First-principles data

Compound; Space group; Case; Method; Remark; Result; expt.
LaLuCu2O2Te2; P4mm; -; PBEsol; doubtful; "mean clamped-ion dielectric constant 9.740; n_avg (long-wavelength limit, mean over directions) 3.121"; -
In1 Li2 Na1 P2; P-3m1; -; r²SCAN; doubtful; "mean clamped-ion dielectric constant 10.58; n_avg (long-wavelength limit, mean over directions) 3.253"; -
Au2 Rb2 Te4 Th1; C2/m; -; PBEsol; doubtful; "mean clamped-ion dielectric constant 8.204; n_avg (long-wavelength limit, mean over directions) 2.864"; -
alpha-cristobalite SiO2; -; -; r²SCAN; -; "mean clamped-ion dielectric constant 2.200; n_avg (long-wavelength limit, mean over directions) 1.483; signed birefringence (n_ε − n_ω) -0.003"; electronic permittivity 2.2 (along c), refractive index 1.485 (low-cristobalite, at 589 nm, 298 K, synthetic, mean index, white light, immersion), size of the birefringence 0.003 (α-cristobalite, at 589 nm, approximate value)
ordered KNa0.5Li0.5Te0.5Se0.5; I212121; -; PBEsol; -; "mean clamped-ion dielectric constant 4.241; n_avg (long-wavelength limit, mean over directions) 2.059"; -
BeZnSe2; Pna21; -; PBEsol; -; "mean clamped-ion dielectric constant 6.683; n_avg (long-wavelength limit, mean over directions) 2.585"; -
ordered Cs0.5K0.5C4N3; Cm; -; PBEsol; -; "mean clamped-ion dielectric constant 2.303; n_avg (long-wavelength limit, mean over directions) 1.518"; -
Cd3 S2 Te1; Cmc21; -; PBEsol; doubtful; "mean clamped-ion dielectric constant 7.199; n_avg (long-wavelength limit, mean over directions) 2.683"; -
Sr4Sb2O; I4mm; +2% uniaxial strain along [001], other dimensions held; PBEsol; doubtful; "mean clamped-ion dielectric constant 8.631; n_avg (long-wavelength limit, mean over directions) 2.938"; -